r²SCAN run on BaCu₂O₂ (space group I4₁/amd, no. 141), -3% biaxial strain in the (110) plane finished: mean atomic volume = 16.2 Å³/atom; vs lab value: unstrained BaCu2O2 (I41/amd): volume 16.48 Å³/atom (diffraction)